{"compound": "Ga5Mo", "space_group": "R-3c, no. 167", "method": "r²SCAN", "B0 [GPa]": 109}
{"compound": "Mo6Zn3Rb2O16", "space_group": "P-3m1, no. 164", "method": "r²SCAN", "B0 [GPa]": 115}
{"compound": "BaCu6O4", "space_group": "I4122", "method": "r2SCAN+U", "B0 [GPa]": 76}
{"compound": "ZnIr5NiLi3", "space_group": "Amm2, no. 38", "method": "r²SCAN", "B0 [GPa]": 193}
{"compound": "distorted-rutile NbO2", "space_group": "I4_1/a, no. 88", "method": "BLYP", "B0 [GPa]": 198, "measured": "bulk modulus 236 GPa (distorted rutile (alpha), single crystal, ultrasonic measurements)"}
{"compound": "Nb2Mo2O11", "space_group": "C2/m", "method": "r2SCAN+rVV10", "B0 [GPa]": 80}
{"compound": "cubic perovskite NiCaH3", "method": "r²SCAN", "B0 [GPa]": 101}
{"compound": "BiTi3", "space_group": "Pm-3n, no. 223", "method": "r²SCAN", "B0 [GPa]": 109}